crystal, space group, case, functional, electronic heat capacity coefficient γ [mJ/(mol K²)], lab value
VRh, P4/mmm, "(101) surface, 4.3 Å film", PBEsol+DMFT, 16.180, -
In₅Ag₈Ni, "Amm2, No. 38", -, PBEsol+DMFT, 13.71, -
Pd₃V, "P6₃/mmc, No. 194", -, PBEsol+DMFT, 29.760, -
Ni₂As (111), "Fm3̄m, No. 225", 6.2 Å film, PBEsol+DMFT, 4.344, -
CaFe2C2, I4/mmm, at 6 GPa, PBEsol+DMFT, 6.255, -
Pb₃SnAl₂Fe₆, "Imm2, No. 44", at 9 GPa, PBEsol+DMFT, 345.1, -
Ru₅Ge, "P3̄m1, No. 164", on the lattice of Fe5Ge, PBEsol+DMFT, 15.702, -
Pt₃V₅, "P4̄m2, No. 115", -, PBEsol+DMFT, 49.368, -
SnAl₂Rh₂, "P3̄m1, No. 164", -, PBEsol+DMFT, 5.200, -
VTa₂, "P4/nmm, No. 129", -, PBEsol+DMFT, 12.801, -
PtTiZr₂, "P4/mmm, No. 123", -, PBEsol+DMFT, 9.080, -
NiHfC₂, "P4/nmm, No. 129", -, PBEsol+DMFT, 2.548, -
Pd₈TeSe, "C2, No. 5", "+2% biaxial strain in the (001) plane, other dimensions held", PBEsol+DMFT, 15.86, -
Ru₄SiGe, "Pmc2₁, No. 26", -, PBEsol+DMFT, 14.706, -
Bi₂SnNi, "P3m1, No. 156", -, PBEsol+DMFT, 6.492, -
CoMoNb₂ (110), "Fm3̄m, No. 225", 6.6 Å film, PBEsol+DMFT, 13.496, -
Al₂AgRu₃Ti₂, "I4̄m2, No. 119", -, PBEsol+DMFT, 8.280, -
ZrTiSe₂Te₂, "C2/m, No. 12", -, PBEsol+DMFT, 3.660, -
MoSrO₃, "Imma, No. 74", -, PBEsol+DMFT, 6.005, "Sommerfeld coefficient = 7.9 mJ/(mol K²) (roughly, from the heat capacity, on single crystals)"
TaNb6WC4, P3m1, -1% biaxial strain in the (0001) plane, PBEsol+DMFT, 7.34, -
Ni₂PdCo₅, "R3m, No. 160", -, PBEsol+DMFT, 130.80, -
Ni₃Rh (100), "I4/mmm, No. 139", 5.3 Å film, PBEsol+DMFT, 71.48, -
Mo₂O₃, -, "thin film exposing the (101̄1) face, about 10 Å thick, with S for the outermost O", PBEsol+DMFT, 6.205, -
NbO, "Pm3̄m, No. 221", +0.5% uniaxial strain along [111], PBEsol+DMFT, 2.580, "unstrained NbO (ordered defect NaCl, Pm-3m): Sommerfeld coefficient = 2.48 mJ/(mol K²)"
TaMo2B2, P4/mbm, -, PBEsol+DMFT, 6.790, -
AuNb₂C, "P6₃/mmc, No. 194", -, PBEsol+DMFT, 5.612, -
RhFeSi₂, "P4/mmm, No. 123", -, PBEsol+DMFT, 24.688, -
Ni₂Y₂Te, "P6̄m2, No. 187", -2% biaxial strain in the (0001) plane, PBEsol+DMFT, 15.515, -
Pt₃Co₃Fe, "R3m, No. 160", on the lattice of FeCo3Ni3, PBEsol+DMFT, 47.698, -
AlMn₂Mo, "Fm3̄m, No. 225", -, PBEsol+DMFT, 37.412, -
SrNiPb3, I4mm, -, PBEsol+DMFT, 4.770, -
Nb4N5, I4/m, "(100) surface, 3.4 Å film", PBEsol+DMFT, 7.398, -